Computed values

B2 MnNi (space group Pm-3m); r2SCAN; zero-point volume expansion 0.48 % of volume; mean atomic volume V_at (T = 300 K) 12.59 Å³/atom; density ρ at T = 300 K 7.49 g/cc; static bulk modulus B_0 152 GPa; bulk modulus of elasticity at 0 K 150 GPa; bulk modulus of elasticity at 300 K 147 GPa; vs expt.: volume 13.23 Å³/atom (diffraction)
L12 NiPt₃; r2SCAN; zero-point volume expansion 0.32 % of volume; mean atomic volume V_at (T = 300 K) 14.43 Å³/atom; density ρ at T = 300 K 18.52 g/cc; static bulk modulus B_0 251 GPa; bulk modulus of elasticity at 0 K 247 GPa; bulk modulus of elasticity at 300 K 238 GPa